## InAlN (18.75% In)/InGaN (18.75% In) interface, coherently strained to (0001)-oriented GaN
HSE06 + spin-orbit coupling results
conduction-band offset (In0.1875Ga0.8125N minus In0.1875Al0.8125N): -0.863 eV
computed band gap of In0.1875Al0.8125N: 3.668 eV
computed band gap of In0.1875Ga0.8125N: 2.385 eV

## orthorhombic TiIrCu intermetallic [Cmcm]
HSEsol results
density of electronic states g(E) within roughly 0.2 eV on either side of the Fermi level: 0.184 states/eV per atom

## rhombohedral NaCmSe2 [R-3m]
HSE06 results
computed electronic band gap: 2.6 eV

## orthorhombic zirconium titanium niobium nitride ZrTiNb2N4 [Pmm2]
PBEsol+DMFT results
computed electronic band gap: 0.0 eV

## tetragonal copper mercury aluminum sulfide CuHg2AlS4 [I-4]
r2SCAN + spin-orbit coupling results
remark: The undoped crystal's own electrons and holes change the coefficient by 10 μV/K or more up to 10¹⁹ per cm³ at 600 K and up to 10²⁰ at 900 K, and the second set's often at heavier doping and lower temperature too. Those values, of which some even have their sign reversed, hang on the gap, and on giving electrons and holes the same relaxation time. r2SCAN usually makes a gap too narrow. HSE06 gives these bands a gap of 1.33 eV
σ/τ (undoped, 300 K): 0.00018 ×10¹⁸ per Ω m s
σ/τ (undoped, 600 K): 0.061 ×10¹⁸ per Ω m s
σ/τ (undoped, 900 K): 0.52 ×10¹⁸ per Ω m s

## Mo3Pd2N [P4132]
r2SCAN results
pressure derivative of the highest mode frequency: 4.5 cm-1/GPa
Grueneisen coefficient of the highest-lying vibrational mode: 2.39
lowest mode gamma of vibrations at 50 cm-1 or higher: 1.64
K: 286 GPa
observed: bulk modulus = 333 GPa (cubic, 300 K, high-pressure powder XRD in diamond-anvil cell)

## orthorhombic barium palladium germanide BaPdGe3 [Cmcm]
r2SCAN results
number of 4p electrons per germanium atom in filled states: 2.9
mean energy of the filled germanium 4p states measured from the Fermi level: -3.18 eV

## orthorhombic C2H8Cl2MnN4O2 [Iba2]
r2SCAN+rVV10 results
mean Mn on-site force constant: 109 N/m
mean C on-site force constant: 959 N/m
mean O on-site force constant: 428 N/m
mean N on-site force constant: 870 N/m
mean H on-site force constant: 268 N/m
mean Cl on-site force constant: 55 N/m

## monoclinic C13H12N4O [P21]
r2SCAN + spin-orbit coupling results
valence-band spin splitting: 0.00 meV
spin splitting of the conduction band: 0.00 meV

## tetragonal yttrium oxyfluoride [P4/nmm], p-type conduction
r2SCAN + spin-orbit coupling results
S at carrier concentration 1e+18 cm⁻³ and T = 900 K: 870 uV/K
S at carrier concentration 1e+19 cm⁻³ and T = 900 K: 672 uV/K
S at carrier concentration 1e+20 cm⁻³ and T = 900 K: 474 uV/K
S at carrier concentration 1e+21 cm⁻³ and T = 900 K: 275 uV/K

## rhombohedral SnSrB2S6 [R-3], at 300 K
r2SCAN results
frequency below which phonons contribute 50% of κL in 100 nm grains: 49 1/cm
frequency below which phonons contribute 90% of κL in 100 nm grains: 126 1/cm

## orthorhombic BiCa4NTe(010) surface [Cmcm], 2 Ca termination above BiTe, from the bulk band edges
HSE06 results
VBM depth below vacuum: 3.9 eV

## C8H8Cl2CoN2S2 [C2/c]
r2SCAN+rVV10 and HSE06 results
static dielectric constant: 5

## rhombohedral manganese gold sulfide MnAuS2 [R-3m]
r2SCAN results
absolute local spin moment on Mn including SOC: 3.84 Bohr magnetons
total ms (with SOC): 4.00 μB per formula unit

## orthorhombic titanium [Fmmm]
r2SCAN results
bulk modulus B0: 95 GPa
observed: Ti (P63/mmc): bulk modulus = 105.1 GPa (isothermal)

## monoclinic Pd2Pt3Cu2 intermetallic [C2/m]
r2SCAN results
density of states at the Fermi energy including spin-orbit interaction: 0.96 per eV per atom

## MgVP2O7 [P21/c]
r2SCAN+U results
electron band mass: 0.52 m0

## monoclinic calcium zirconium oxide CaZr4O9 [C2/m]
r2SCAN results
electron effective mass mn* (density of states): 2.0 m0
effective density of states for electrons at room temperature: 6.9e+19 cm⁻³
splitting between the lowest and second-lowest conduction bands: 2.26 eV
effective mass (holes): 4.8 m0
hole density-of-states effective mass: 3.5 m0
valence band effective density of states Nv at room temperature: 1.6e+20 cm⁻³

## monoclinic K2Hf3O8(001) surface [P21/m]
r2SCAN results
remark: may be polar
surface formation energy: 1.1 J/m2

## tetragonal Ti2Tb2O5S2 [I4/mmm]
r2SCAN shifted to the HSE06 gap results
remark: 4f levels left out
computed energy difference ΔE (absorption onset minus band gap): 0.88 eV
direct absorption onset at α = 10 μm⁻¹: 3.62 eV
α at 589 nm (direct transitions only): 0.035 per μm
theoretical maximum power conversion efficiency of a 0.5 μm thick solar cell from direct absorption: 5.9 %

## monoclinic C14H20Cl2N2Na2O7S2 [C2]
r2SCAN+rVV10 results
Vzz at the Na nucleus: 0.79 ×10²¹ V/m²
(Vxx − Vyy)/Vzz at the Na site: 0.33
modulus of the sodium nuclear quadrupole coupling e²Qq/h: 1.98 MHz
frequency of the uppermost Na NQR line: 1.01 MHz
Vzz at the N nucleus: 13.1 ×10²¹ V/m²
(Vxx − Vyy)/Vzz at the N site: 0.91

## tetragonal AgAu4Zn2 intermetallic [I4/mmm]
r2SCAN results
enthalpy of formation: -0.1 eV/atom

## BaY2ZnO5 [Pnma], at 600 K
r2SCAN results
upper cut-off frequency enclosing 50% of the integrated spectral thermal conductivity κ(ω): 56 1/cm
upper cut-off frequency enclosing 90% of the integrated spectral thermal conductivity κ(ω): 247 1/cm

## orthorhombic Mn2Au3Al intermetallic [Cmmm]
r2SCAN results
number of 3d electrons per manganese atom in filled states: 5.5
mean energy of the filled manganese 3d states measured from the Fermi level: -3.59 eV
number of 5d electrons per gold atom in filled states: 9.7
mean energy of the filled gold 5d states measured from the Fermi level: -5.49 eV
number of 3p electrons per aluminum atom in filled states: 2.6
mean energy of the filled aluminum 3p states measured from the Fermi level: -4.61 eV